Computed values

| crystal | symmetry | system | method | remark | result | expt. |
|---|---|---|---|---|---|---|
| ordered Ba1.5Sr0.5GeO4 | P-3m1 | - | DFT-r2SCAN | - | computed bandgap 4.91 eV | - |
| Bi2FeF8 | C2/m | - | r²SCAN+U+rVV10 | - | maximum integrated spin magnetization within an atomic sphere 3.52 μ_B | - |
| YbBi2 | Cmcm | - | r²SCAN+rVV10 | - | average QTAIM charge of Yb 1.34 e; average QTAIM charge of Bi -0.67 e | - |
| Ba5SrZn4 | P4/mmm | - | DFT-r2SCAN | - | Ba 5d projected DOS at the Fermi level (states/eV per Ba atom) 0.94; Sr 4d projected DOS at the Fermi level (states/eV per Sr atom) 0.75; Zn 3d projected DOS at the Fermi level (states/eV per Zn atom) 0.005 | - |
| MnUSe3 | Cmcm | - | DFT-r2SCAN | - | volume 23.1 Å3/atom | volume = 22.84 Å³/atom (diffraction) |
| V2Mo | I4/mmm | - | DFT-r2SCAN | - | ρλ figure of merit along the worst transport axis 6.55 ×10⁻¹⁶ Ω m² | - |
| NbSn2S3Te2Se | Cm | - | HSE06+D3(BJ) | doubtful: it includes the strain energy of another functional's geometry | heat of formation -0.35 eV per atom | - |
| hexagonal Mn3Ge | P63/mmc | -2.25% uniaxial strain along [0001], other dimensions held | MACE-MPA-0 (machine-learned potential) | - | lowest zone-center optical phonon frequency (negative if imaginary) 84.38 cm⁻¹ | - |